DFT results

Sn$_{5}$C$_{3}$Si$_{2}$ (space group #8) was studied in LDA, where its density of states within about 0.2 eV of the Fermi level equals 0.149 states/eV per atom.
Within r²SCAN, Pd$_{2}$PtZn$_{3}$ (space group #123) is found to have a colour CIELAB (L*) of 80, a colour CIELAB (a*) of 0.00, a colour CIELAB (b*) of 7 and a colour CIELAB (C*) of 7.
Fe$_{2}$CoAl$_{2}$Ga$_{2}$ (space group #69) (superlattice with a 1 + 1 repeat) was studied in r²SCAN, where its density equals 6.752 g/cm³, its mean distance to the nearest neighbour equals 2.436 Å, its lattice constant a equals 5.688 Å, its lattice constant b equals 7.913 Å, its lattice constant c equals 7.957 Å and its mean distance from Al to its 6 nearest neighbours equals 2.442 Å.
In$_{4}$PAs$_{3}$ (space group #38) was studied in PBEsol, where its elastic Debye temperature equals 247.3 K.
Within HSE06, AlAgCu$_{4}$ (space group #216) is found to have a density of states within about 0.2 eV of the Fermi level of 0.352 states/eV per atom.
Se on P's site in marcasite-type FeP2 (space group Pnnm) (in the growth that favours it most) was studied in r2SCAN with HSE06 band edges (remark: further charges may be stable), where its formation energy with Fermi level in mid gap equals 0.33 eV.
VW3CN3 (space group P3m1) was studied in PBEsol, where its resistivity at 300 K equals 37.8 μΩ cm.
Holes in Mg4B6O13 (space group I-43m) was studied in HSE06+SOC (remark: The holes are so heavy that they may hop rather than move in bands, which the calculation assumes), where its Seebeck coefficient at 900 K (doping 1e+18 per cm³) equals 890 μV/K, its Seebeck coefficient at 900 K (doping 1e+19 per cm³) equals 692 μV/K, its Seebeck coefficient at 900 K (doping 1e+20 per cm³) equals 494 μV/K and its Seebeck coefficient at 900 K (doping 1e+21 per cm³) equals 295 μV/K.
Within r²SCAN, WMo (space group Fd-3m) is found to have a calculated band gap of 0.00 eV.
Within r²SCAN, AgPS (space group #62) is found to have a hole mass (along b) of 0.18 m_e, a hole mass (along c) of 1.0 m_e and a hole mass (along a) of 1.3 m_e.
Within r2SCAN+U, Pb$_{2}$InNpBr$_{8}$ (space group #10) is found to have a calculated least direct gap of 2.54 eV and a calculated band gap with spin-orbit coupling of 1.72 eV.
Within r²SCAN, Pd$_{8}$InSb$_{2}$ (space group #12) is found to have a plasma frequency of 4.52 eV, a rms Fermi velocity of 6.02 ×10⁵ m/s, a resistivity times mean free path of 15.3 ×10⁻¹⁶ Ω m², a lowest plasma frequency of 4.00 eV, a highest plasma frequency of 4.86 eV and a resistivity times mean free path along best axis of 13.2 ×10⁻¹⁶ Ω m².
Within HSE06+SOC, free carriers (electrons) in BaSrTiSe$_{4}$ (space group #11) is found to have a Seebeck coefficient at 300 K (doping 1e+18 per cm³) of -521 μV/K, a Seebeck coefficient at 300 K (doping 1e+19 per cm³) of -326 μV/K, a Seebeck coefficient at 300 K (doping 1e+20 per cm³) of -156 μV/K and a Seebeck coefficient at 300 K (doping 1e+21 per cm³) of -38 μV/K.
Sc$_{3}$MgO (space group #63) was studied in r²SCAN, where its mean Bader basin volume (Sc) equals 18.7 Å³, its mean Bader basin volume (Mg) equals 23.3 Å³ and its mean Bader basin volume (O) equals 12.8 Å³.
Within r²SCAN, scheelite-type thorium orthogermanate is found to have a highest phonon frequency of 803 cm-1, a highest longitudinal phonon frequency at gamma of 803 cm-1, a mean phonon frequency of 363 cm-1, a Debye temperature of the mean phonon frequency of 695 K, a widest phonon gap of 101 cm-1 and a zero point energy of 67.4 meV/atom.
cobalt triantimonide (space group #204) was studied in r2SCAN+rVV10, where its volume equals 22.9 Å³/atom. Experiment gives it a volume of 23.69 Å³/atom (diffraction).
Within r²SCAN, Hf5SnGe2 (space group I4/mcm) is found to have a field gradient Vzz (Sn) of 3.74 ×10²¹ V/m², a field gradient's asymmetry (Sn) of 0.00, a field gradient Vzz (Ge) of 7.52 ×10²¹ V/m², a field gradient's asymmetry (Ge) of 0.60, a quadrupole coupling size (Ge) of 35.6 MHz and a highest NQR line (Ge) of 5.76 MHz.
Within r²SCAN, the (10$\bar{1}$7) Mg$_{2}$Ni$_{3}$Ga surface (space group #166) (NM calculation) is found to have a surface energy of 1.77 J/m2.
Sr$_{3}$Sn$_{2}$GeF$_{18}$ (space group #155) was studied in r²SCAN, where its volume equals 16.2 Å³/atom.
ZrGeSb (space group P4/nmm) was studied in r²SCAN, where its shear modulus equals 78.8 GPa, its Young's modulus equals 189 GPa, its Poisson ratio equals 0.20, its density equals 7.46 g/cm³, its hydrostatic bulk modulus equals 105 GPa and its universal anisotropy index equals 0.13.
Within r2SCAN+rVV10, Sr$_{2}$ZnAs$_{2}$ (space group #72) (evaluated at temperature T = 600 K) is found to have a frequency below which heat is carried (50%) of 44 cm-1 and a frequency below which heat is carried (90%) of 123 cm-1.
Within LDA, NiPd$_{2}$Fe (space group #123) ((001) biaxial strain, ε$_{∥}$ = +2%, ε$_{⊥}$ = 0) is found to have a magnetic moment of 1.13 μB/atom.
C$_{4}$H$_{6}$N$_{6}$O$_{3}$ (space group #15) (+2.4% equibiaxial strain in (001)) was studied in r2SCAN+D3(BJ), where its calculated smallest direct gap equals 2.591 eV.
Na$_{2}$CeYF$_{8}$ (space group #119) was studied in r2SCAN+U, where its energy above hull equals 27 meV/atom and its density equals 4.26 g/cm³.